First-principles data

Calculations on Zr3S3Se2Te (space group Cm) (-4.5% biaxial strain in the (001) plane, other dimensions held) with GFN1-xTB (tight binding) yield a density of states within about 0.2 eV of the Fermi level of 0.871 states/eV per atom. Calculations on As2Te2Se (space group Immm, orthorhombic) with GGA-PBEsol yield a density of states within about 0.2 eV of the Fermi level of 0.435 states/eV per atom, a shear modulus (Hill average) of 19.93 GPa, a Young's modulus (Hill average) of 52.80 GPa, a Poisson's ratio (Hill average) of 0.325, a longitudinal speed of sound in a polycrystal of 3.493 km/s and a transverse speed of sound in a polycrystal of 1.779 km/s. With GGA-PBEsol, we obtain for HfTa3CN3 (space group Pm-3m, cubic) a density of states within about 0.2 eV of the Fermi level of 0.386 states/eV per atom, a shear modulus (Hill average) of 173.8 GPa, a Young's modulus (Hill average) of 445.4 GPa, an elastic constant C11 of 720.3 GPa, an elastic constant C12 of 149.0 GPa and an elastic constant C44 of 123.2 GPa. Calculations on Co2HfSi2 (space group I4/mmm, tetragonal) with LDA yield a density of states within about 0.2 eV of the Fermi level of 0.484 states/eV per atom. Calculations on FeNi2Te4 (space group C2/m, monoclinic) with GGA-PBEsol (remark: doubtful: the average over energy may be far from the value at the Fermi level itself, and can even change the other way) yield a density of states within about 0.2 eV of the Fermi level of 0.816 states/eV per atom. Calculations on MgCo6GaC2 (space group Fm-3m) (no spin) with WC yield a density of states within about 0.2 eV of the Fermi level of 0.817 states/eV per atom. With HSE06, we obtain for the SrCoZnP (1 0 1) surface (space group P4/nmm, tetragonal) (slab thickness = 3.5 Å) (remark: doubtful) a density of states within about 0.2 eV of the Fermi level of 0.305 states/eV per atom. With optB88-vdW, we obtain for T′-La2CuO4 (space group I4/mmm) (-0.8% biaxial strain in the (100) plane) a density of states within about 0.2 eV of the Fermi level of 0.198 states/eV per atom. Calculations on CoPt7 (space group I4/mmm, tetragonal) ((001) biaxial strain, ε = +0.8%) with SOGGA yield a density of states within about 0.2 eV of the Fermi level of 1.365 states/eV per atom, a spin polarisation near the Fermi level of -23.22 %, a largest spin moment on one atom of 2.032 μB, an energy relative to the unstrained cell of 1.933 meV/atom and a mean in-plane stress, positive in tension of 2.760 GPa. With r2SCAN+rVV10, we obtain for the TiTa (0 0 1) surface (space group P4/nmm, tetragonal) (slab thickness = 12.9 Å) a density of states within about 0.2 eV of the Fermi level of 1.550 states/eV per atom. Calculations on the YNi4ZnSn2 (11-20) surface (space group R-3m, rhombohedral) (slab thickness = 8.4 Å) with HSE06 yield a density of states within about 0.2 eV of the Fermi level of 0.493 states/eV per atom. Calculations on the Ta3W5 (1 1 0) surface (space group P4/mmm, tetragonal) (slab thickness = 4.5 Å) with GGA-PBEsol yield a density of states within about 0.2 eV of the Fermi level of 1.402 states/eV per atom. Calculations on In3Au4Zn (space group P4/mmm, tetragonal) (lattice parameters set to Mg3Au4Zn values) with LDA yield a density of states within about 0.2 eV of the Fermi level of 0.319 states/eV per atom. Calculations on AgIn2 (space group P4/nmm) with HSE06 yield a density of states within about 0.2 eV of the Fermi level of 0.336 states/eV per atom. Calculations on HgRh2NiC (space group P4/mmm, tetragonal) with r²SCAN yield a density of states within about 0.2 eV of the Fermi level of 0.249 states/eV per atom. With r²SCAN, we obtain for the Co3Ni (1 0 0) surface (space group Pmmn, orthorhombic) (slab thickness = 11.9 Å) a density of states within about 0.2 eV of the Fermi level of 0.742 states/eV per atom, a spin polarisation near the Fermi level of -60.08 % and a largest spin moment on one atom of 1.987 μB. With HSE06, we obtain for AuRh7 (space group Fm-3m, cubic) a density of states within about 0.2 eV of the Fermi level of 1.077 states/eV per atom, a shear modulus (Hill average) of 122.4 GPa, a Young's modulus (Hill average) of 318.4 GPa, an elastic constant C11 of 400.8 GPa, an elastic constant C12 of 199.3 GPa and an elastic constant C44 of 139.3 GPa. With optPBE-vdW, we obtain for the SrRh2Sn2 (1 0 0) surface (space group P4/nmm, tetragonal) (slab thickness = 6.8 Å) a density of states within about 0.2 eV of the Fermi level of 0.639 states/eV per atom. Calculations on HfNi3Si4 (space group Pm) with r2SCAN-L yield a density of states within about 0.2 eV of the Fermi level of 0.397 states/eV per atom. With r2SCAN-L, we obtain for NiGaP (space group F-43m) a density of states within about 0.2 eV of the Fermi level of 0.303 states/eV per atom and a mean Fermi velocity of 5.989 10⁵ m/s. With HSEsol, we obtain for the (10-11) surface of Ni2Sn3 (space group R-3c) (10.5 Å film) a density of states within about 0.2 eV of the Fermi level of 0.373 states/eV per atom. With vdW-DF-C09, we obtain for Hf2VS3Se3 (space group P3m1, trigonal) (lattice parameters set to Hf2SnS3Se3 values) a density of states within about 0.2 eV of the Fermi level of 0.479 states/eV per atom, a spin polarisation near the Fermi level of 83.50 % and a largest spin moment on one atom of 1.498 μB. With LDA (VWN), we obtain for NbAlF3 (space group Pm-3m) (on the lattice of NbInF3) a density of states within about 0.2 eV of the Fermi level of 1.303 states/eV per atom. With HISS, we obtain for NbV3Mo2Si2 (space group Pmm2, orthorhombic) (uniaxial strain ∥ [010]: +1.5%) a density of states within about 0.2 eV of the Fermi level of 0.302 states/eV per atom, an energy relative to the unstrained cell of 4.025 meV/atom and a uniaxial stress, positive in tension of 6.149 GPa. Calculations on WNbRuCu (space group P2/m, monoclinic) with LDA yield a density of states within about 0.2 eV of the Fermi level of 0.681 states/eV per atom and a mean Fermi velocity of 4.662 10⁵ m/s. Calculations on CaZn2In (space group P4/mmm, tetragonal) with AM05 yield a density of states within about 0.2 eV of the Fermi level of 0.519 states/eV per atom. Calculations on Au2AgGa2 (space group P-3m1, trigonal) with LAK yield a density of states within about 0.2 eV of the Fermi level of 0.254 states/eV per atom. Calculations on the Ni2Se3 (10-11) surface (space group R-3c, rhombohedral) (slab thickness = 7.5 Å) with HSE06 yield a density of states within about 0.2 eV of the Fermi level of 0.397 states/eV per atom. Calculations on CaLa2CoBi (space group Imma, orthorhombic) ((001) biaxial strain, ε = +0.5%) with GGA-PBEsol yield a density of states within about 0.2 eV of the Fermi level of 0.687 states/eV per atom, an energy relative to the unstrained cell of 0.470 meV/atom and a mean in-plane stress, positive in tension of 0.510 GPa. With LDA, we obtain for fct iron platinum a density of states within about 0.2 eV of the Fermi level of 0.658 states/eV per atom, a mean Fermi velocity of 4.915 10⁵ m/s, a spin polarisation near the Fermi level of -29.57 % and a largest spin moment on one atom of 2.806 μB. In the lab, it shows an ordered moment of 2.8 μB (for Fe, by neutron diffraction, on a bulk sample). With rSCAN, we obtain for cubic perovskite BaNbO3 (space group Pm-3m) (-0.5% biaxial strain in the (111) plane) a density of states within about 0.2 eV of the Fermi level of 0.250 states/eV per atom. Calculations on Ni2AuBi (space group F-43m, cubic) with r²SCAN yield a density of states within about 0.2 eV of the Fermi level of 0.810 states/eV per atom and a mean Fermi velocity of 3.763 10⁵ m/s.